Computed values

## C10H18Cl2N2O4Zn (space group C2/c)
r²SCAN+rVV10 results
energy above hull: 120 meV/atom
cohesive energy: 4.40 eV/atom
density: 1.77 g/cm³

## MgIr$_4$B$_4$ (space group P4$_2$/nmc)
r2SCAN results
reflectance (450 nm): 50 %
reflectance (550 nm): 50 %
reflectance (633 nm): 48 %
reflectance (650 nm): 48 %

## erbium cobaltate perovskite
HSE06 results
remark: 4f levels left out
calculated least direct gap: 3.27 eV

## Ga$_3$O$_3$(PO$_4$) (space group R3m), (01$\bar{1}$1) surface plane
r²SCAN+rVV10 results
surface energy: 1.67 J/m²

## Ba$_2$Ge$_2$Te$_5$ (space group Pna2$_1$), Sb-on-Te substitution, site 4a at 0.06 0.68 0.95, in the growth that favours it most
r²SCAN+rVV10 with HSE06 band edges results
formation energy with Fermi level in mid gap: 0.77 eV

## ZrCu$_2$Zn$_3$ (space group P6/mmm)
r2SCAN results
states at the Fermi level: 0.31 per eV per atom

## 6R-tantalum(IV) selenide, Y-on-Ta substitution (site 1 of 2), 1 in 8
LDA results
substitution energy: -1.17 eV

## iridium diphosphide (space group P2$_1$/c), Ir vacancy
r²SCAN with HSE06 band edges results
remark: further charges may be stable
transition level above valence band (0/-1): 0.86 eV
transition level below conduction band (0/-1): 0.30 eV

## MgWO$_4$(010)–Bi(0001) interface
r²SCAN+rVV10 results
remark: this method failed a lab check: a work of adhesion's change between two substrates
work of separation: 0.28 J/m²
work of adhesion (at most twice the metal's surface energy): 0.28 J/m²
contact angle: 96 degrees

## Er$_4$Ir$_7$Ge$_6$ (space group Im$\bar{3}$m)
r2SCAN results
states at the Fermi level: 0.29 per eV per atom

## Cu$_3$O (space group P$\bar{3}$1m), at 3 GPa
r2SCAN results
lowest optical phonon at the zone centre (negative if imaginary): 111.2 cm⁻¹

## Ni$_2$Mo$_3$O$_8$ (space group P6$_3$mc)
BEEF-vdW results
formation energy: -1.53 eV per atom

## Ca$_6$Sn$_2$O (space group Fm$\bar{3}$m)
r2SCAN results
field gradient Vzz (Ca): -2.42 ×10²¹ V/m²
field gradient's asymmetry (Ca): 0.00
quadrupole coupling size (Ca): 2.39 MHz
highest NQR line (Ca): 0.512 MHz
field gradient Vzz (Sn): 0.00 ×10²¹ V/m²
field gradient Vzz (O): 0.00 ×10²¹ V/m²

## ordered Hf$_{0.25}$Zr$_{1.75}$N$_2$O (space group Imm2)
r2SCAN results
formation energy: -2.37 eV per atom

## Li6MnFe(CO3)2(PO4)2 (space group Pm)
r²SCAN+U results
electrons per atom (filled shells, P 3p): 1.1
band centre from the valence band top (filled shells, P 3p): -6.78 eV
electrons per atom (filled shells, O 2p): 5.0
band centre from the valence band top (filled shells, O 2p): -4.48 eV

## Ta$_6$VCr$_2$Co$_3$ (space group Immm)
MACE-MPA-0 (machine-learned potential) results
shear modulus (Hill average): 77.95 GPa
Young's modulus (Hill average): 210.8 GPa
highest zone-centre vibration of the computed cell: 240.2 cm⁻¹
energy of mixing from Ta2CrCo and Ta2VCo in the Fm-3m structure: 6.117 meV/atom
Poisson's ratio (Hill average): 0.352
longitudinal speed of sound in a polycrystal: 5.057 km/s

## La6Mg23Te (space group Fm-3m)
r2SCAN results
colour CIELAB (L*): 85
colour CIELAB (a*): -1
colour CIELAB (b*): 6
colour CIELAB (C*): 6

## Hg$_3$As$_4$O$_{12}$I$_2$ (space group P$\bar{1}$)
r²SCAN+rVV10 results
formation energy: -1.07 eV per atom

## Sr$_2$GaMoO$_6$ (space group P2$_1$/c)
r²SCAN+U results
energy above hull: 15 meV/atom
density: 5.99 g/cm³

## sodium cuprate(III) (space group C2/m)
r2SCAN results
energy above hull: 0.0 meV/atom
cohesive energy: 3.82 eV/atom
density: 4.32 g/cm³

## CaAg$_2$RhF$_8$ (space group P2/m)
r2SCAN results
field gradient Vzz (Rh): -6.50 ×10²¹ V/m²
field gradient's asymmetry (Rh): 0.19

## wurtzite zinc(II) oxide (space group P6$_3$mc), defect pair of a Si-on-Zn substitution and a Sn-on-Zn substitution
HSE06 results
remark: Si_Zn–Sn_Zn(+4) may not be converged
transition level above valence band (+4/+2): 1.48 eV
transition level below conduction band (+4/+2): 1.05 eV

## C$_6$H$_6$N$_4$O$_2$ (space group P$\bar{1}$)
HISS results
calculated band gap: 4.58 eV

## NbSi2 (space group Cmcm)
r²SCAN+SOC results
volume: 15.0 Å³ per atom
experimental value: NbSi2 (P6222): volume = 14.60 Å³/atom (diffraction)

## yttrium sesquisulfide (space group Pnma)
HSE06 with spin–orbit coupling results
undoped Seebeck coefficient (900 K): -398 μV/K

## Sr$_2$HfO$_4$ (space group Pbca)
r2SCAN results
magnetic moment: 0.00 μB per atom

## marcasite-type NiSb$_2$(101)/cubic CaS(100)
r²SCAN+rVV10 results
shortest distance across: 2.90 Å
interface dipole: 1.11 eV

## BaSrYNbO$_6$ (space group P$\bar{1}$)
r2SCAN results
field gradient Vzz (Ba): 1.95 ×10²¹ V/m²
field gradient's asymmetry (Ba): 0.91
quadrupole coupling size (Ba): 11.1 MHz
highest NQR line (Ba): 6.29 MHz
field gradient Vzz (Sr): -6.83 ×10²¹ V/m²
field gradient's asymmetry (Sr): 0.39

## Cs$_3$PoF$_8$ (space group I$\bar{4}$2m)
r2SCAN results
site moments (Po): 0.13 μB

## ordered Mg$_{0.5}$Cd$_{0.5}$SnP$_2$ (space group I$\bar{4}$)
Boltzmann equation in r²SCAN+rVV10 results
share of the lattice thermal conductivity that is tunnelling between modes at 300 K by the Boltzmann equation in r2SCAN: 0.00 %
ratio of the best direction's lattice thermal conductivity to the worst's at 300 K by the Boltzmann equation in r2SCAN: 1.01
lattice thermal conductivity in its worst direction at 300 K by the Boltzmann equation in r2SCAN: 14.52 W/(m K)
mean width of the phonons, as a share of their frequency, in r2SCAN with dispersion forces at 300 K: 0.6 %
mean lattice thermal conductivity at 300 K by the Boltzmann equation in r2SCAN: 14.56 W/(m K)

## YFe$_2$Ga$_2$C (space group P4/mmm), +3% biaxial strain in the (001) plane
PBEsol results
remark: without LO-TO splitting
highest zone-center phonon: 437 cm⁻¹

## Hf2CuZn16 (space group R3m)
r2SCAN results
interband ε2 (0.5 eV): 66
interband ε2 (0.75 eV): 57
interband ε2 (1 eV): 40
interband ε2 (1.25 eV): 29
interband ε2 (1.5 eV): 24
interband ε2 (2 eV): 27